Simulation summary

| compound | space group | observed | functional | largest atomic moment [μB] | magnetisation [T] | size of the spin polarisation at Fermi level [%] | lead of parallel spins over the best other order [meV per magnetic atom] |
|---|---|---|---|---|---|---|---|
| Cr2Te3 | P-31c | ordered moment 2.1 μB (for Cr, neutron diffraction), net moment 0.8 μB/atom (from magnetisation measurements) | DFT-r2SCAN | 3.36 | 0.55 | 77 | 34 |